DFT results

Sb2IBrF4 in Pm by HSE => theoretical band gap 4.01 eV
K8 S3 Se1 in Pm-3m by HSEsol (remark: doubtful: it includes the strain energy of another functional's geometry) => energy of mixing from K2S and K2Se in the Fm-3m structure 2.390 meV/atom
Ca3 O4 V1 in Pm-3m by r²SCAN => energy of formation -2.90 eV per atom
Ca1 Ge1 Li2 O4 in I-42m by r²SCAN => electronic permittivity 3.12, lowest optical vibration at Γ 185 cm⁻¹, highest vibration at Γ, with the longitudinal shift 819 cm⁻¹, mean frequency of the polar vibrations 254 cm⁻¹
LiH2PO4 in Cc by r²SCAN, of the electrons alone, at long wavelengths => refractive index 1.521, birefringence 0.066
Al2 As3 Sc1 in P-6m2 by RPBE => density of states within about 0.4 eV of the Fermi level 0.266 states/eV per atom
Ag3 Cl1 I2 in Imm2 by r²SCAN+rVV10 with independent particles and HSE06's gap, at long wavelengths => long-wave birefringence by independent particles 0.041, long-wave refractive index by independent particles 2.09
Cu2 Ga2 S1 Te3 in Pc by HSE => theoretical least direct gap 1.61 eV
La1 P1 Pd1 in P6_3/mmc by GGA-PBEsol => product of λ and the phonons' mean square energy 65 meV², logarithmic mean energy of the phonons that couple 13.9 meV, thermodynamic critical field at 0 K 0 mT
wakefieldite (YVO4) by GGA-PBEsol => elastic constant C44 45.87 GPa, highest zone-centre vibration of the computed cell 899.6 cm⁻¹, Poisson's ratio (Hill average) 0.337, longitudinal speed of sound in a polycrystal 6.925 km/s, transverse speed of sound in a polycrystal 3.438 km/s, elastic Debye temperature 486.6 K [experiment: C44 = 48.2 GPa (zircon, 300 K, ultrasonic); YVO4 (I41/amd): Poisson's ratio = 0.33 (single crystal, Nd-doped)]
F6 Na2 Ni1 Pd1 in P2_1/c by r²SCAN+U => theoretical band gap 2.16 eV
HfSe3 in P21/m by r²SCAN+rVV10 => net moment 0.00 μB per atom
Ag1 Cl2 I1 in Ibam by r²SCAN+D4 => energy of formation -0.36 eV per atom
Ga1 Ge1 S1 in R-3m by HSE => theoretical band gap 0.78 eV
Cs2 F6 Ne1 Si1 in Fm-3m by r²SCAN0 => theoretical least direct gap 10.91 eV, density 4.01 g/cm³, energy above competing phases 1 meV/atom
B3 In1 N4 in P-43m by GFN1-xTB (tight binding) => lowest optical phonon at the zone centre (negative if imaginary) 252.1 cm⁻¹
Li1 O6 Ta1 W1 in P-42_1m by GGA-PBE => density 7.41 g/cm³, energy above competing phases 6 meV/atom, cohesive energy 6.56 eV/atom
Mg2 O5 Zn3 in Imm2, +3% biaxial strain in the (010) plane, other dimensions held by GGA-PBEsol => theoretical smallest direct gap 1.256 eV [experiment: Zn0.6Mg0.4O (alloy, wurtzite, P63mc): optical gap = 4.35 eV (film, 298 K, approximate, excitonic absorption edge, barrier layers, optical transmittance)]
I6 Na2 Te1 in C2/m by r²SCAN+rVV10 => density 4.46 g/cm³, cohesive energy 2.23 eV/atom
rock-salt InN in Fm-3m by SevenNet-l3i5 (machine-learned potential) => energy of formation 0.26 eV per atom [experiment: InN (P63mc): formation enthalpy = -4.2 kcal/mol (298 K)]
BiAuO3 in Pnma, temperature: 300 by Boltzmann equation in PET-MAD, on a structure that the potential relaxed and DFT didn't => mean lattice thermal conductivity at 300 K by the Boltzmann equation in a learned potential 3.72 W/(m K), lattice thermal conductivity in its best direction at 300 K by the Boltzmann equation in a learned potential 5.56 W/(m K), lattice thermal conductivity in its worst direction at 300 K by the Boltzmann equation in a learned potential 2.41 W/(m K), ratio of the best direction's lattice thermal conductivity to the worst's at 300 K by the Boltzmann equation in a learned potential 2.31, mean lattice thermal conductivity with one isotope of each element at 300 K by the Boltzmann equation in a learned potential 3.72 W/(m K), mean width of the phonons, as a share of their frequency, at 300 K by the Boltzmann equation in a learned potential 2.1 %
Ca1 Cl6 Cs2 Sn1 in Fm-3m by r²SCAN+rVV10 => net moment 0.00 μB per atom
Be1 O3 Si1 in Cmme by r²SCAN => net moment 0.00 μB per atom
K1 Sc1 Se4 Sr2 in C2/m by r²SCAN => energy of formation -2.03 eV per atom
TaHfC2 in P4/mmm by r²SCAN => resistivity at 300 K 17.8 μΩ cm
CaNb2B6 in P6/mmm by GGA-PBE => theoretical band gap 0.00 eV
C6HO6N3Br2 in C2 by r²SCAN+D4 => density 2.45 g/cm³, energy above competing phases 746 meV/atom
Na2 O4 Si1 Zn1 in Pc by revPBE => theoretical band gap 3.61 eV
P1 S3 V1 in R-3, double counting: following, kelvin: 600 by PBEsol+DMFT at 600 K, paramagnetic => paramagnet's gap by DMFT 1.5 eV, paramagnet's largest lasting local moment along one axis by DMFT 2.9 μB, largest instantaneous local moment along one axis by DMFT 3.04 μB
Co4 Ni1 Pt1 in P-6 by r²SCAN => theoretical band gap 0.00 eV
β-HfNI by a calculation of effective masses (r²SCAN on HSE06+D3's structure, without spin-orbit coupling) => hole mass in the lightest direction 0.46 mₑ, hole mass in the heaviest direction 2.23 mₑ, holes' distance to the next band at their edge 0.00 eV, electrons' least distance to the next band, among the states near their edge 1.29 eV, holes' least distance to the next band, among the states near their edge 0.00 eV
Heusler YAu2In in Fm-3m by GGA-PBEsol => bulk modulus 107 GPa